First-principles data

Ce4ReBr5 (C2/m) by r²SCAN+U → spin polarisation of current -37 %
C6 Cs1 Cu3 K2 (No. 12) by GGA-PBEsol → hole mass (harmonic mean over directions) 1.005 m_e
Pb1 S4 Tl2 Zr1 (No. 15), p-type carriers by HSE06 with spin–orbit coupling → highest power factor over relaxation time (with a coefficient of at least 100 microvolt per K, 300 K) 2.7 ×10¹⁰ W/(m K² s), highest power factor over relaxation time (with a coefficient of at least 100 microvolt per K, 600 K) 8.3 ×10¹⁰ W/(m K² s), highest power factor over relaxation time (with a coefficient of at least 100 microvolt per K, 900 K) 22 ×10¹⁰ W/(m K² s)
SrLaFeRuO6 (Pc) by r²SCAN+U → bulk over shear modulus 2.39, longitudinal sound speed 6.51 km/s, transverse sound speed 3.38 km/s, mean sound speed 3.78 km/s, Debye temperature 489 K, minimum lattice thermal conductivity 1.4 W/(m K)
FeH2Cl2 (Cccm) by HSE → sizes of the largest moments within atomic spheres (Fe) 3.50 μB
Co1 In1 O5 Sr2 (No. 36) by r²SCAN+U → field gradient Vzz (Co) 12.9 ×10²¹ V/m², field gradient's asymmetry (Co) 0.82, quadrupole coupling size (Co) 131 MHz, highest NQR line (Co) 26.0 MHz, field gradient Vzz (In) 5.40 ×10²¹ V/m², field gradient's asymmetry (In) 0.72
Ba2AlTaO6 (R-3m) by r²SCAN → elastic constant (C11) 245 GPa, elastic constant (C12) 94.7 GPa, elastic constant (C13) 70.1 GPa, elastic constant (C33) 319 GPa, elastic constant (C44) 53.5 GPa, elastic constant (C14) 6.8 GPa
La1 N4 Sr1 (No. 5) by r²SCAN → width of hyperbolic range 1.29 eV, mean interband ε2 from 800 to 2500 nm 11
SrSi7P10 (P1), interstitial Sr by r²SCAN with HSE06 band edges (remark: further charges may be stable) → transition level above valence band (+2/+1) 1.28 eV, transition level below conduction band (+2/+1) 0.08 eV, transition level above valence band (+1/0) 1.34 eV, transition level below conduction band (+1/0) 0.02 eV
cesium hexafluorosilicate (No. 225) by SevenNet-0 (machine-learned potential) → volume 20.7 Å³/atom [experimental value: volume = 19.52 Å³/atom (diffraction)]
BaGeAs2 (I-42d), at 300 K by r²SCAN+rVV10 → cubic forces at classical thermal displacements percent of harmonic 20, four phonon percent of heat carrying phonons scattering 13, tunnelling percent of conductivity 16
Ca2 Ir3 Ru1 Si4 (No. 115) by r²SCAN → unscreened plasma energy of free electrons 4.44 eV, least unscreened plasma energy over polarisations 3.01 eV, lowest plasmon 19.30 eV, plasmonic quality −ε1/ε2 at 633 nm 0.10, sunlight absorbed by an opaque piece 41 %, daylight through a 10 nm film 26 %